Calculated properties

crystal & space group & system & measured & method & remark & result \\
\hline
Pt5YMg4 & P4/mmm, #123 & (101)-oriented surface, 9.8 Å thick film & - & DFT (PBEsol) & - & electronic DOS in a window of about ±0.2 eV centered on the Fermi energy 0.342 states/eV per atom \\
Y4CI5 & C2/m & - & - & r2SCAN+rVV10 & - & modulus of rigidity (G) 23.1 GPa; E 55.9 GPa; Poisson's ratio 0.21; ρ 5.48 g/cm³; modulus of hydrostatic compression 30.4 GPa; AU 0.36 \\
HfZrO4 & I-4m2 & +0.75% biaxial strain in the (001) plane & - & DFT (PBEsol) & without LO-TO splitting & ω_max(Γ) 619 1/cm \\
PaAs2 & P4/nmm, #129 & - & - & r2SCAN meta-GGA & - & principal component of the electric field gradient at the arsenic nucleus -21.08 10²¹ V/m²; EFG asymmetry parameter η at As 0.00; ⁷⁵As NQR frequency 79.2 MHz; ⁷⁵As quadrupole coupling constant 158.5 MHz \\
CsCl-type CoSi & Pm-3m, #221 & -0.75% isotropic strain within the (001) plane & unstrained CoSi (P213): highest zone-centre phonon = 420 cm⁻¹ (single crystal, infrared reflectivity) & HSE06 hybrid DFT & without LO-TO splitting & ω_max(Γ) 284 1/cm \\
Zn2PdY2 & C2/m, #12 & - & - & r2SCAN meta-GGA & - & ρ × λ (worst axis) 39.0 ×10⁻¹⁶ Ω m² \\
NbZrS2Te2 & Cm & - & - & r2SCAN+D3(BJ) & without LO-TO splitting & ω_max(Γ) 333 1/cm \\
NdCoSi3 & I4mm & - & - & r2SCAN meta-GGA & metallic, and in good metals electrons carry most of the heat & electronic contribution to the thermal conductivity at 300 K (Wiedemann–Franz law) 29 W/mK; B/G 1.65; P-wave velocity VP 6.23 km/s; transverse elastic wave velocity vt 3.61 km/s; average sound velocity 4.00 km/s; Debye temperature 471 K; minimum lattice thermal conductivity κ_min 1.2 W/mK \\
ordered Ta0.5Nb0.5C & I41/amd, #141 & - & - & PET-OMat-S (machine-learned potential) & - & incompressibility 302 GPa \\
HfCo4In & F-43m & - & - & r2SCAN meta-GGA & - & PDOS(EF) of hafnium 5d orbitals per eV per atom of Hf 0.69; PDOS(EF) of cobalt 3d orbitals per eV per atom of Co 1.58; PDOS(EF) of indium 5s orbitals per eV per atom of In 0.036; PDOS(EF) of indium 5p orbitals per eV per atom of In 0.69 \\
Ba2VO9P2 & C2/c, #15 & - & - & r2SCAN+U & - & hole eff. mass (2° from c) 7.8 m_e \\
In2Ag2MgSr & P-3m1, #164 & (10-10)-oriented surface, 12.3 Å thick film & - & N12 & - & computed bandgap energy 0.00 eV \\